{"compound": "NaYS₂ (sodium yttrium sulfide)", "space_group": "P3̄m1", "experiment": "NaYS2 (R-3m): volume 22.49 Å³/atom (302 K, diffraction)", "method": "PET-OMAD-S (machine-learned potential)", "atomic volume [Å3/atom]": 22.6}
{"compound": "CrBr₃ (0001)/ZnO (0001)A", "method": "r²SCAN+rVV10 with HSE06 band edges", "ΔEv (film relative to the substrate) [eV]": -1.28, "ΔEc (film relative to the substrate) [eV]": -0.797}
{"compound": "(010)-oriented LaY₅Sb₆ surface", "space_group": "C2/m", "system": "terminated by LaYSb₂ over Y₂Sb₂ and, on the other side, terminated by Y₂Sb₂ over Y₂Sb₂", "method": "r²SCAN+rVV10", "mean surface energy γ [J m⁻²]": 1.25, "mean tensile surface stress averaged over in-plane directions [N/m]": 1.0}
{"compound": "Ba₂LaAg₅S₆", "space_group": "C2/m", "system": "electron carriers", "method": "r²SCAN+SOC", "Seebeck coefficient at 300 K and a carrier concentration of 1e+18 cm⁻³ [μV/K]": -474, "Seebeck coefficient at 300 K and a carrier concentration of 1e+19 cm⁻³ [μV/K]": -280, "Seebeck coefficient at 300 K and a carrier concentration of 1e+20 cm⁻³ [μV/K]": -110}